DFT results

crystal  space group  system  functional  remark  result  measured
spinel ZnGa2O4  -  substitutional vanadium impurity at the zinc site, 1 out of 4  DFT-r2SCAN  -  lattice constant a 8.371 Å; mean distance from the doped site to its 4 nearest neighbours 1.987 Å; change in volume per atom 1.561 %  -
La3YSc2O6  C2/m  +1% uniaxial strain along [001]  DFT-r2SCAN  -  lattice constant a 6.652 Å; lattice constant b 11.45 Å; lattice constant c 6.711 Å; density 4.779 g/cm³; mean distance to the nearest neighbour 2.159 Å; shortest distance from Y to its first shell of neighbours 2.149 Å  -
Sr2Zn4Ga3Ge  C222  In substituting for Ga (4-fold site), 1 in 9  DFT-r2SCAN  -  lattice constant a 6.142 Å; lattice constant b 6.153 Å; lattice constant c 10.86 Å; mean distance from the doped site to its 4 nearest neighbours 2.727 Å; change in volume per atom 1.466 %  -
Sr2HfRhO6  Fm-3m, #225  under 10 GPa pressure  DFT-r2SCAN  -  lattice constant a 7.882 Å; density 7.496 g/cm³; mean distance to the nearest neighbour 2.114 Å; mean distance from the Rh site to its 6 nearest neighbours 1.938 Å  -
Zn2TiO4  P4322, #95  Ga(Ti), 1 out of 4  DFT-r2SCAN  -  lattice constant a 5.944 Å; lattice constant c 8.486 Å; mean distance from the doped site to its 6 nearest neighbours 1.987 Å; change in volume per atom -0.587 %  -
MoRu2Ni  P-6m2, #187  -  DFT-r2SCAN  -  lattice constant a 2.718 Å; lattice constant c 8.392 Å; density 11.03 g/cm³; mean distance to the nearest neighbour 2.589 Å; shortest distance from Ru to its first shell of neighbours 2.557 Å; longest distance from Ru to its first shell of neighbours 2.718 Å  -
TiNiCu2  P21/m, #11  -  DFT-r2SCAN  -  lattice constant a 5.101 Å; lattice constant b 3.769 Å; lattice constant c 5.546 Å; density 7.842 g/cm³; mean distance to the nearest neighbour 2.461 Å; β of the conventional cell 111.9 °  -
Y2Ir3PdGa4  P-4m2  -  DFT-r2SCAN  -  lattice constant a 4.145 Å; lattice constant c 10.44 Å  -
ScRuZn5  P4/mmm  +1.2% biaxial strain in the (001) plane  DFT-r2SCAN  -  lattice constant a 4.391 Å; lattice constant c 6.067 Å; density 6.712 g/cm³; mean distance to the nearest neighbour 2.616 Å; shortest distance from Sc to its first shell of neighbours 2.817 Å; strain normal to the (001) plane -1.683 %  -
Pt5S5Se3Te2  P3m1, #156  I(Se) (site 1 of 3), 1 out of 9  r²SCAN+D3(BJ)  -  lattice constant a 3.714 Å; lattice constant c 25.83 Å; mean distance from the doped site to its 3 nearest neighbours 2.755 Å; change in volume per atom 1.565 %  -
BaRh3Pb2  P6/mmm, #191  -  DFT-PBEsol  -  lattice constant a 6.032 Å; lattice constant c 4.120 Å; density 11.01 g/cm³; mean distance to the nearest neighbour 2.828 Å; mean distance from Rh to its 8 nearest neighbours 2.856 Å  -
brunogeierite (Fe2GeO4)  -  -  revPBE+D3  D3 may have made this false  lattice constant a 8.423 Å  a = 8.411 Å (spinel, normal spinel)
AlB3P3As  Pm, #6  -  DFT-r2SCAN  -  lattice constant a 5.680 Å; lattice constant b 3.384 Å; lattice constant c 5.961 Å  -
LiSrZnF6  P312, #149  ε_biax = -0.75% in the (0001) plane  DFT-r2SCAN  -  lattice constant a 5.095 Å; lattice constant c 5.276 Å; density 3.835 g/cm³; mean distance to the nearest neighbour 1.996 Å; shortest distance from Li to its first shell of neighbours 1.981 Å; longest distance from Li to its first shell of neighbours 1.981 Å  -
Ir3Ni5Si8  Cm  Pd substituting for Ir (6-fold site), 1 in 6  DFT-r2SCAN  -  lattice constant a 11.67 Å; lattice constant b 6.744 Å; lattice constant c 5.252 Å; mean distance from the doped site to its 6 nearest neighbours 2.454 Å; change in volume per atom 0.220 %  -
SmIr3B  Pm-3m  -  DFT-PBEsol  -  lattice constant a 4.209 Å; density 16.43 g/cm³; mean distance to the nearest neighbour 2.279 Å  -
InFeF6  P-1, #2  uniaxially strained by -1.5% along [11-20]  DFT-HSE06  doubtful: two programs disagree under PBEsol  lattice constant a 5.388 Å; lattice constant b 5.425 Å  -
wurtzite-stannite Cu2HgGeS4  Pmn21  +1.5% biaxial strain in the (010) plane  DFT-HSE06  -  lattice constant a 7.848 Å; lattice constant b 6.506 Å; lattice constant c 6.432 Å; density 5.344 g/cm³; mean distance to the nearest neighbour 2.305 Å; shortest distance from Ge to its first shell of neighbours 2.238 Å  Cu2HgGeS4 (Pmn21): a = 7.688, b = 6.556, c = 6.314 Å (X-ray powder diffraction, on the paper's own axes); unstrained Cu2HgGeS4 (wurtz-stannite, Pmn21): density 5.526 g/cm³ (300 K, X-ray)
CoPdO2 delafossite  -  -  DFT (LDA)  -  lattice constant a 2.784 Å; lattice constant c 17.456 Å  a = 2.83, c = 17.73 Å (3R delafossite, 300 K)
SnGe4SSe4  Cm, #8  -  DFT-PBEsol  -  lattice constant a 6.823 Å; lattice constant b 3.939 Å; lattice constant c 16.73 Å  -
Fe3CoN4  P-43m, #215  -  DFT-r2SCAN  -  lattice constant a 4.209 Å; density 6.292 g/cm³; mean distance to the nearest neighbour 1.818 Å  -
La3Au2  Fmmm  -  DFT-r2SCAN  -  lattice constant a 5.385 Å; lattice constant b 5.387 Å; lattice constant c 19.86 Å; density 9.344 g/cm³; mean distance to the nearest neighbour 3.234 Å; mean distance from Au to its 8 nearest neighbours 3.255 Å  -
I  P2/c, #13  ε_biax = +1% in the (001) plane  rVV10  -  lattice constant a 4.485 Å; lattice constant b 4.762 Å; lattice constant c 8.842 Å; density 4.949 g/cm³; mean distance to the nearest neighbour 3.004 Å; shortest distance from I to its first shell of neighbours 3.004 Å  unstrained I (Cmce): density 5 g/cm³
Ba2Sr2Se3Te  Pmmm, #47  ε_biax = +1% in the (001) plane  DFT-HSE06  -  lattice constant a 4.706 Å; lattice constant b 6.617 Å; lattice constant c 9.279 Å; density 4.681 g/cm³; mean distance to the nearest neighbour 3.264 Å; shortest distance from Ba to its first shell of neighbours 3.221 Å  -
AgBSe2  C2/c, #15  -  DFT-r2SCAN  -  lattice constant a 7.903 Å; lattice constant b 8.222 Å; lattice constant c 5.553 Å; density 6.018 g/cm³; mean distance to the nearest neighbour 2.243 Å; β of the conventional cell 122.2 °  -
PrB6  Pm-3m, #221  -  r²SCANh  -  lattice constant a 4.137 Å  a = 4.132 Å (polycrystal)
cubic double perovskite Ba2ZnWO6  -  -  DFT-r2SCAN  -  lattice constant a 8.126 Å  a = 8.122 Å (experimental value quoted from Iwakura et al.)
rubidium-intercalated graphite (RbC8)  -  -  DFT (LDA)  -  lattice constant a 4.923 Å; lattice constant b 8.527 Å; lattice constant c 21.796 Å  a = 4.95, c = 22.78 Å (on the paper's own axes)
SrLaF5  P4/mmm, #123  -  DFT-PBEsol  -  lattice constant a 4.028 Å; lattice constant c 6.091 Å; density 5.403 g/cm³; mean distance to the nearest neighbour 2.473 Å  -
Ag4CuIn  P4/mmm, #123  Pd(Ag) (13-fold site), 1 out of 16  DFT-r2SCAN  -  lattice constant a 2.994 Å; lattice constant c 11.44 Å; mean distance from the doped site to its 13 nearest neighbours 2.849 Å; change in volume per atom -0.677 %  -
Ca6HfS8  Fm-3m, #225  uniaxially strained by -3% along [111]  DFT-HSE06  -  lattice constant a 11.26 Å; density 3.144 g/cm³; mean distance to the nearest neighbour 2.696 Å; shortest distance from S to its first shell of neighbours 2.566 Å; longest distance from S to its first shell of neighbours 2.841 Å; mean transverse strain 0.809 %  -
CrP2Se6  R3, #146  ε_biax = +1.5% in the (0001) plane  r²SCAN+rVV10  -  lattice constant a 6.250 Å; lattice constant c 19.82 Å; density 4.366 g/cm³; mean distance to the nearest neighbour 2.238 Å; shortest distance from P to its first shell of neighbours 2.183 Å; longest distance from P to its first shell of neighbours 2.209 Å  -